Formula  Space group  Case  expt.  Theory  Remark  Result
Mg8Au  I4/mmm  -  -  r2SCAN meta-GGA  -  states at the Fermi level 0.36 per eV per atom
R-phase BiFeO3  -  calculated at 300 K  thermal conductivity 2.17 W/(m K) (295 K, optothermal Raman thermometry)  r2SCAN+U  -  lattice thermal conductivity (a) 3.9 W/(m K); lattice thermal conductivity (b) 3.9 W/(m K); lattice thermal conductivity (c) 3.7 W/(m K)
Y3ScO6  Ia-3  oxygen vacancy migration, ion charge: -2, path: the easiest  -  HSE06 on a learned potential's paths  -  migration barrier 1.00 eV
ordered MgSiAs0.5P1.5(201) surface  C2  -  -  r2SCAN meta-GGA  -  surface energy 0.95 J/m²
Li2CdSiS4  Pmn21  Mg on Li's site, in the growth that favours it most  -  r2SCAN with HSE06 band edges  further charges may be stable  formation energy with Fermi level at valence band top (charge +1) -1.87 eV; formation energy with Fermi level at valence band top (charge -1) 5.57 eV
α-Al2O3  -  vacant aluminum site  -  r2SCAN with HSE06 band edges  further charges may be stable  zero phonon line (electron capture at charge -2) 4.70 eV; relaxation energy (electron capture at charge -2) 1.46 eV; mean phonon energy (electron capture at charge -2) 82 meV; lower bound on the Huang Rhys factor (electron capture at charge -2) 17.7; classical barrier to nonradiative capture (electron capture at charge -2) 1.81 eV; emission peak if radiative (electron capture at charge -2) 3.25 eV
CaAl2S4  I4/m  -  -  mBEEF  -  mean electron effective mass 0.48 electron masses
Ba3Ag9Zn2  Immm  -  -  r2SCAN meta-GGA  -  mean Bader charge (Ba) 1.26 e; mean Bader charge (Ag) -0.43 e; mean Bader charge (Zn) 0.05 e
Bi2MoO6  Cmce  -  -  r2SCAN with spin–orbit coupling  The undoped crystal's own electrons and holes change the coefficient by 10 μV/K or more up to 10¹⁹ per cm³ at 600 K and up to 10²⁰ at 900 K, and the second set's often at heavier doping and lower temperature too. Those values, of which some even have their sign reversed, hang on the gap, and on giving electrons and holes the same relaxation time. r2SCAN usually makes a gap too narrow  undoped conductivity over relaxation time (a, 300 K) 0.0013 ×10¹⁸ per Ω m s; undoped conductivity over relaxation time (a, 600 K) 0.35 ×10¹⁸ per Ω m s; undoped conductivity over relaxation time (a, 900 K) 2.6 ×10¹⁸ per Ω m s; undoped conductivity over relaxation time (b, 300 K) 0.00014 ×10¹⁸ per Ω m s; undoped conductivity over relaxation time (b, 600 K) 0.025 ×10¹⁸ per Ω m s; undoped conductivity over relaxation time (b, 900 K) 0.14 ×10¹⁸ per Ω m s
Mn2Ni9As  P4/mmm  -  -  r2SCAN meta-GGA  metallic, and in good metals electrons carry most of the heat  bulk over shear modulus 2.10; longitudinal sound speed 5.92 km/s; transverse sound speed 3.20 km/s; mean sound speed 3.57 km/s; Debye temperature 475 K; minimum lattice thermal conductivity 1.4 W/(m K)
wurtzstannite Cu2HgGeS4  -  -  band gap 1.6 eV (high-temperature orthorhombic)  HSE06 hybrid DFT  -  theoretical band gap 1.24 eV
ordered Hg0.5Cd0.5Te  P-4m2  antisite tellurium on the cadmium sublattice  -  HSE06 hybrid DFT  further charges may be stable  transition level above valence band (+2/+1) 0.22 eV; transition level below conduction band (+2/+1) 0.50 eV; transition level above valence band (+1/0) 0.32 eV; transition level below conduction band (+1/0) 0.40 eV